formula	space group	system	lab value	functional	calculated energy gap [eV]
trigonal Be3Hg3SeTe5	P3m1	uniaxial strain ∥ [0001]: +2%, transverse dimensions constant	-	DFT-HSE06	0.2
tetragonal Cr4Gd4O20Si	I41/a	-	-	DFT-HSE06	2.8
cubic lithium nitride	Pm-3m	-	Li3N (P6/mmm): band gap = 2.2 eV (300 K)	SCAN	1.2
tetragonal Ba2Se5Zn3	I-4m2	-	-	DFT-r2SCAN	1.7
BBrMg2N2	-	(010)-oriented slab, ~10 Å thick, outermost B replaced by Al	-	WC	1.8
monoclinic Al2O7Si2	C2/c	-	-	DFT-HSE06	7.2
cubic Co8GeS8	Fm-3m	-	-	DFT-r2SCAN	0.0
hexagonal zinc diphosphide	P63/mmc	lattice parameters set to HgP2 values	unstrained ZnP2 (P41212): band gap = 2.18 eV (single crystal, 293 K)	WC	0.0
triclinic C14H20N6O8S2Zn	P-1	-	-	DFT-HSE06	2.8
monoclinic Mn5Ru	C2/m	-	-	DFT-r2SCAN	0.0
Fe2Sb	P4/nmm	-	-	WC	0.0
monoclinic AgBa2O6Pu	C2/m	-	-	r²SCAN+U	1.4